First-principles data

We ran HSE06 on Ca2Ga2O5 in Pbca, orthorhombic and found that its theoretical E_gap is 4.94 eV.
When Cu3Pt4O12 in Im-3, cubic is calculated with HSE06, the theoretical E_gap is 0.00 eV.
When walstromite (BaCa2Si3O9) is calculated with HSE06, the theoretical E_gap is 6.51 eV.
We ran PBEsol on Hf5AlN4 in I4/m, tetragonal (P = 6 GPa) and found that its theoretical E_gap is 0.00 eV.
We ran HSE06 on orthorhombic BaBr2 in Pnma and found that its theoretical E_gap is 5.34 eV.
When beta-Lu2Si2O7 is calculated with HSE06, the theoretical E_gap is 6.54 eV. In the lab, it shows an optical gap of 7.15 eV (10 K, exciton peak in synchrotron VUV luminescence excitation).
We ran GW (G0W0@r2SCAN) on YHSe in P-6m2 (start: r²SCAN) and found that its theoretical E_gap is 2.74 eV.
We ran MGGAC on chalcopyrite CdGeP2 in I-42d (-1.5% uniaxial strain along [001], other dimensions held) and found that its theoretical E_gap is 1.87 eV. In experiments on unstrained CdGeP2 (I-42d), the band gap is 1.8 eV.